Calculated properties

Q: What does r2SCAN+rVV10 give for Sr2Ni intermetallic (C2/m, no. 12)?
A: The D(EF) is 0.57 per eV per atom.

Task: estimate the DFT-r2SCAN result for MnFeAs (manganese iron arsenide) (P-62m, no. 189).
Answer: mass per unit volume 7.26 g/cc, energy relative to competing phases 91 meV atom⁻¹, E_coh 3.79 eV per atom and DOS at EF 0.40 per eV per atom

Q: What does rVV10 give for a neutral S antisite on the Se site (S_{Se}) in GaAlSeS (P3m1, no. 156) (36 atoms per supercell, pure elements as reference)?
A: The formation energy E_f is -0.4 eV.

Q: What does r2SCAN+rVV10 give for Re2O5(SO4)2 (Pbcm, no. 57)?
A: The effective mass of holes in the c direction is 7.9 m_0.

Q: What does DFT-r2SCAN give for Ag8InSn2 (C2/m)?
A: The width of the hyperbolic region is 0.00 eV and the mean imaginary dielectric constant ε₂ due to interband transitions at wavelengths of 800 to 2500 nm is 50.

Q: What does r2SCAN+rVV10 give for K4LaAc3Te8 (potassium lanthanum actinium telluride) (R-3m, no. 166)?
A: The atomic volume is 40 A^3/atom.

Task: estimate the DFT-r2SCAN result for Sr3Pd2O6 (strontium palladium oxide) (C2/c, no. 15).
Answer: single-axis rms displacement u_rms (Sr, 298 K) 0.079 Å, single-axis rms displacement u_rms (Pd, 298 K) 0.063 Å and single-axis rms displacement u_rms (O, 298 K) 0.084 Å

Q: What does DFT-r2SCAN give for Mg incorporated on the In sublattice (Mg_{In}) in In2MnTeO8 (Cmmm, no. 65) (sublattice concentration 1/4)?
A: The lattice parameter a is 6.520 Å, the length of lattice vector b is 6.854 Å, the length of lattice vector c is 6.135 Å, the average distance from the impurity site to the 6 nearest atoms is 2.084 Å and the volumetric strain based on volume per atom is -2.387 %.

Q: What does MACE-MPA-0 (machine-learned potential) give for Hf3CP2 (Immm, no. 71)?
A: The lowest optical phonon frequency at Γ (imaginary shown as negative) is 56.87 cm-1.

Q: What does DFT-r2SCAN give for ordered In0.5Ga3.5Sn (Cmmm, no. 65)?
A: The ε2^inter(0.5 eV) is 196, the ε2^inter(0.75 eV) is 128, the ε2^inter(1 eV) is 82, the ε2^inter(1.25 eV) is 55, the ε2^inter(1.5 eV) is 46 and the ε2^inter(2 eV) is 24.

Task: estimate the DFT-HSE06 result for TlAlP2S7 (C2, no. 5).
Answer: calculated Eg^dir 3.40 eV, calculated band gap including spin-orbit coupling 3.12 eV and calculated spin-orbit-corrected direct band-gap energy 3.33 eV

Task: estimate the DFT-r2SCAN result for Hf4NbGa3 intermetallic (I4/mcm, no. 140).
Answer: Hf-projected spin moment magnitude from a calculation with spin-orbit coupling 0.20 Bohr magnetons and spin contribution to the total magnetic moment with SOC 1.30 μB per formula unit

Q: What does DFT-r2SCAN give for NiPtSi2 (nickel platinum silicide) (P2_1/m, no. 11)?
A: The elastic stiffness C46 is -11.1 GPa.

Task: estimate the r2SCAN+rVV10 result for trigonal HfS2(0001) with a rhombohedral RbYS2(0001) overlayer.
Answer: interface separation energy 0.303 J/m^2, shortest distance across the interface 3.27 Å and dipole-induced potential shift at the interface -3.03 eV

Q: What does DFT-HSE06 give for Ruddlesden-Popper Ba2SnO4 (I4/mmm)?
A: The atomic volume is 16 A^3/atom.
As measured, it has a volume of 16.17 Å³/atom (diffraction).

Task: estimate the DFT-r2SCAN result for ZnGaPS (R3m).
Answer: average Bader volume of Zn 13.8 Å³, average Bader volume of Ga 14.2 Å³, average Bader volume of P 25.9 Å³ and average Bader volume of S 26.0 Å³

Q: What does DFT-PBEsol give for GaIn4As3P2 (R3m)?
A: The atomic volume is 26 A^3/atom.

Q: What does r2SCAN+rVV10 give for Pna21 CdP2(100) on I-42d CuGaSe2(103)?
A: The interface separation energy is 0.668 J/m^2, the shortest distance across the interface is 2.20 Å and the dipole-induced potential shift at the interface is -0.559 eV.

Q: What does r2SCAN with HSE06 band edges give for CoSn2 in contact with AlN(10-10) (remark: this method failed its lab check)?
A: The Schottky barrier height for electrons is 3.06 eV and the Schottky barrier height for holes is 2.54 eV.

Q: What does SOGGA give for Li3AgSr4As4 (lithium silver strontium arsenide) (I-42m, no. 121) (remark: doubtful)?
A: The mh* (harmonic average over directions) is 0.211 m_0.

Task: estimate the DFT-r2SCAN result for Li4Ba2SrAs4 (lithium barium strontium arsenide) (Immm, no. 71).
Answer: me* along b 0.18 m_0, effective electron mass in the a direction 1.1 m_0 and c-axis electron effective mass 10 m_0

Task: estimate the r2SCAN+U result for Ca6AlCr3Si6O24 (C2/c, no. 15).
Answer: 3p orbital population per Al atom (occupied states) 0.7, occupied Al 3p band centre relative to the VBM -5.14 eV, 3d orbital population per Cr atom (occupied states) 4.1, occupied Cr 3d band centre relative to the VBM -2.08 eV, 3p orbital population per Si atom (occupied states) 0.9 and occupied Si 3p band centre relative to the VBM -4.89 eV

Q: What does r2SCAN+rVV10 give for Ta10Si3 (Fmmm) (no spin)?
A: The atomic volume is 17 A^3/atom.

Q: What does DFT-r2SCAN give for La2MgSn (Fm-3m)?
A: The La 5d partial density of states at the Fermi level per eV per La atom is 0.85, the La 4f partial density of states at the Fermi level per eV per La atom is 0.11, the Sn 5s partial density of states at the Fermi level per eV per Sn atom is 0.060 and the Sn 5p partial density of states at the Fermi level per eV per Sn atom is 0.15.